DFT results

Crystal; Symmetry; Case; Functional; Result; lab value
Ti8Co2PdSb4; No. 121; -; r²SCAN; "energy above the ground-state hull 55 meV/atom; E_coh per atom 4.61 eV/atom; electronic density of states at the Fermi level N(EF) 0.53 per eV per atom; unenhanced Sommerfeld coefficient γ 18.8 mJ/(mol K²); density ρ 6.88 g/cm³; formation energy per atom including spin-orbit coupling -0.527 eV/atom"; -
stannite Cu2CdSnSe4; I-42m; -; PBEsol; "lowest optical-branch frequency at the BZ center (negative for an imaginary mode) 44.70 1/cm; average linear thermal expansion coefficient at room temperature 6.404 10⁻⁶/K; Grüneisen coefficient at a temperature of 300 K 0.731; heat capacity Cp at room temperature 192.08 J/(mol K); 298.15 K entropy 322.08 J/(mol K)"; -
Mg3CuAu6; No. 11; -; r²SCAN; "energy above the ground-state hull 18 meV/atom; E_coh per atom 3.37 eV/atom; electronic density of states at the Fermi level N(EF) 0.26 per eV per atom; unenhanced Sommerfeld coefficient γ 6.2 mJ/(mol K²); density ρ 13 g/cm³; formation energy per atom including spin-orbit coupling -0.419 eV/atom"; -
Pd3Pt3In2; No. 47; -; r²SCAN; "energy above the ground-state hull 11 meV/atom; E_coh per atom 4.72 eV/atom; electronic density of states at the Fermi level N(EF) 0.81 per eV per atom; unenhanced Sommerfeld coefficient γ 15.20 mJ/(mol K²); density ρ 14.64 g/cm³; formation energy per atom including spin-orbit coupling -0.442 eV/atom"; -
NbPd3Au5; No. 44; -; PBEsol+DMFT; γ 22.320 mJ/(mol K²); -
AuSn; -; -; r²SCAN; "reaction volume change ΔV/V0 (elements → compound) 2.07 %; heat of formation -37.2 kJ/mol; E(compound) − E(competing phases) -12.4 kJ/mol; Young's modulus (Y) 65.2 GPa; bulk elastic modulus 85 GPa; modulus of rigidity 24 GPa"; -
zircon-type yttrium orthovanadate (YVO4); -; -; PBEsol; "average linear thermal expansion coefficient at room temperature 3.829 10⁻⁶/K; Grüneisen coefficient at a temperature of 300 K 0.667; heat capacity Cp at room temperature 111.78 J/(mol K); 298.15 K entropy 115.56 J/(mol K)"; linear thermal expansion coefficient = 7.3 10⁻⁶/K, heat capacity = 104 J/(mol K) (single crystal, 300 K)
Sc3Ru2PdIn3(10-10) slab; No. 189; thickness t = 6.6 Å; PBEsol+DMFT; γ 15.345 mJ/(mol K²); -
KLiPO3F·H2O; No. 14; -; r²SCAN; "Cv(50 K) 36 J/(mol K); Cv(100 K) 76 J/(mol K); Cv(200 K) 124 J/(mol K); Cv(298 K) 155 J/(mol K); Cv(600 K) 201 J/(mol K); Cv(1000 K) 222 J/(mol K)"; -
SrYCuTe2Se; No. 63; -; r2SCAN+rVV10; "S_vib(50 K) 37.8 J/(mol K); S_vib(100 K) 104.4 J/(mol K); S_vib(200 K) 195.6 J/(mol K); S_vib(298 K) 252.6 J/(mol K); S_vib(600 K) 355.8 J/(mol K); S_vib(1000 K) 432.0 J/(mol K)"; -
PtIr2Cu; No. 123; -; PBEsol+DMFT; γ 9.096 mJ/(mol K²); -
Sr2FeH6; No. 225; -; PBEsol; "lowest optical-branch frequency at the BZ center (negative for an imaginary mode) 140.5 1/cm; average linear thermal expansion coefficient at room temperature 14.45 10⁻⁶/K; Grüneisen coefficient at a temperature of 300 K 1.317; heat capacity Cp at room temperature 109.26 J/(mol K); 298.15 K entropy 119.43 J/(mol K)"; -
CuTi2S4; No. 12; -; r²SCAN; "energy above the ground-state hull 64 meV/atom; E_coh per atom 4.88 eV/atom; electronic density of states at the Fermi level N(EF) 0.54 per eV per atom; unenhanced Sommerfeld coefficient γ 8.89 mJ/(mol K²); density ρ 4.03 g/cm³"; CuTi2S4 (Fd-3m): Sommerfeld coefficient = 23.87 mJ/(mol K²) (below 10 K, by relaxation calorimetry, on a polycrystal)
Sc4IrSb; P21/m; -; r²SCAN; "energy above the ground-state hull 98 meV/atom; E_coh per atom 5.08 eV/atom; electronic density of states at the Fermi level N(EF) 0.78 per eV per atom; unenhanced Sommerfeld coefficient γ 11.10 mJ/(mol K²); density ρ 6.40 g/cm³; formation energy per atom including spin-orbit coupling -0.784 eV/atom"; -
Sc4Co3Au; No. 123; -; r²SCAN; "energy above the ground-state hull 2 meV/atom; E_coh per atom 4.66 eV/atom; electronic density of states at the Fermi level N(EF) 0.38 per eV per atom; unenhanced Sommerfeld coefficient γ 7.12 mJ/(mol K²); density ρ 6.95 g/cm³; formation energy per atom including spin-orbit coupling -0.458 eV/atom"; -
LaZn2In; Pmma; -; r²SCAN; "energy above the ground-state hull 51 meV/atom; E_coh per atom 2.77 eV/atom; electronic density of states at the Fermi level N(EF) 0.36 per eV per atom; unenhanced Sommerfeld coefficient γ 3.36 mJ/(mol K²); density ρ 7.16 g/cm³"; -
NbTi2Te6; No. 12; sheet, 2-layer slab; PBEsol+DMFT; γ 16.173 mJ/(mol K²); -
CoGaGe; -; (110) film, about 10 Å thick (on the ordered crystal's own axes), with Ni for the outermost Co; PBEsol+DMFT; γ 4.731 mJ/(mol K²); -
Co2Al5; -; -; r²SCAN; "reaction volume change ΔV/V0 (elements → compound) -6.42 %; heat of formation -281.4 kJ/mol; E(compound) − E(competing phases) -30.8 kJ/mol; Young's modulus (Y) 232 GPa; bulk elastic modulus 139 GPa; modulus of rigidity 95 GPa"; -
LuPdGa2; No. 63; -; r²SCAN; "energy above the ground-state hull 0.0 meV/atom; E_coh per atom 4.34 eV/atom; electronic density of states at the Fermi level N(EF) 0.34 per eV per atom; unenhanced Sommerfeld coefficient γ 3.20 mJ/(mol K²); density ρ 9.91 g/cm³"; -
NaGaGe2O6; C2/c; -; r²SCAN; "S_vib(50 K) 10 J/(mol K); S_vib(100 K) 43 J/(mol K); S_vib(200 K) 121 J/(mol K); S_vib(298 K) 187 J/(mol K); S_vib(600 K) 332 J/(mol K); S_vib(1000 K) 452 J/(mol K)"; -
SrY2O4 (strontium yttrium oxide); No. 63; -; r²SCAN; "Cv(50 K) 23.1 J/(mol K); Cv(100 K) 65.1 J/(mol K); Cv(200 K) 121.8 J/(mol K); Cv(298 K) 146.3 J/(mol K); Cv(600 K) 166.6 J/(mol K); Cv(1000 K) 171.5 J/(mol K)"; -
CaNi4Zn8; No. 139; -; r²SCAN; "energy above the ground-state hull 9 meV/atom; E_coh per atom 2.77 eV/atom; electronic density of states at the Fermi level N(EF) 0.42 per eV per atom; unenhanced Sommerfeld coefficient γ 12.9 mJ/(mol K²); density ρ 7.37 g/cm³"; -
ScFeCo2C; No. 123; -; PBEsol+DMFT; γ 18.895 mJ/(mol K²); -
Ho3Ru4Si12; Cmce; -; r²SCAN; "energy above the ground-state hull 4 meV/atom; electronic density of states at the Fermi level N(EF) 0.20 per eV per atom; unenhanced Sommerfeld coefficient γ 8.9 mJ/(mol K²); density ρ 6.82 g/cm³"; -
HfZrMo4; No. 216; -; r²SCAN; "energy above the ground-state hull 1 meV/atom; E_coh per atom 5.91 eV/atom; electronic density of states at the Fermi level N(EF) 0.49 per eV per atom; unenhanced Sommerfeld coefficient γ 6.90 mJ/(mol K²); density ρ 9.99 g/cm³; formation energy per atom including spin-orbit coupling -0.149 eV/atom"; -
NiCrTe2; P21/c; -; r2SCAN+rVV10; "energy above the ground-state hull 74 meV/atom; E_coh per atom 3.68 eV/atom; electronic density of states at the Fermi level N(EF) 0.28 per eV per atom; unenhanced Sommerfeld coefficient γ 2.60 mJ/(mol K²); density ρ 6.85 g/cm³; formation energy per atom including spin-orbit coupling -0.257 eV/atom"; -
CeAgSi2; Cmcm; -; r²SCAN; "energy above the ground-state hull 0.0 meV/atom; E_coh per atom 4.59 eV/atom; electronic density of states at the Fermi level N(EF) 0.39 per eV per atom; unenhanced Sommerfeld coefficient γ 3.72 mJ/(mol K²); density ρ 6.40 g/cm³"; -
Sr3Y2UP6; No. 12; -; r2SCAN+rVV10; "Cv(50 K) 71 J/(mol K); Cv(100 K) 174 J/(mol K); Cv(200 K) 256 J/(mol K); Cv(298 K) 278 J/(mol K); Cv(600 K) 294 J/(mol K); Cv(1000 K) 298 J/(mol K)"; -
Sc2Pt2Al3Si; No. 8; -; r²SCAN; "energy above the ground-state hull 36 meV/atom; E_coh per atom 5.39 eV/atom; electronic density of states at the Fermi level N(EF) 0.24 per eV per atom; unenhanced Sommerfeld coefficient γ 4.48 mJ/(mol K²); density ρ 7.30 g/cm³; formation energy per atom including spin-orbit coupling -1.029 eV/atom"; -
MgZrCdTl; No. 47; -; r²SCAN; "energy above the ground-state hull 0.0 meV/atom; E_coh per atom 2.82 eV/atom; electronic density of states at the Fermi level N(EF) 0.38 per eV per atom; unenhanced Sommerfeld coefficient γ 3.56 mJ/(mol K²); density ρ 8.34 g/cm³; formation energy per atom including spin-orbit coupling -0.202 eV/atom"; -
SrLaMnTaO6; No. 7; -; r2SCAN+U; "S_vib(50 K) 19 J/(mol K); S_vib(100 K) 66 J/(mol K); S_vib(200 K) 159 J/(mol K); S_vib(298 K) 234 J/(mol K); S_vib(600 K) 390 J/(mol K); S_vib(1000 K) 513 J/(mol K)"; -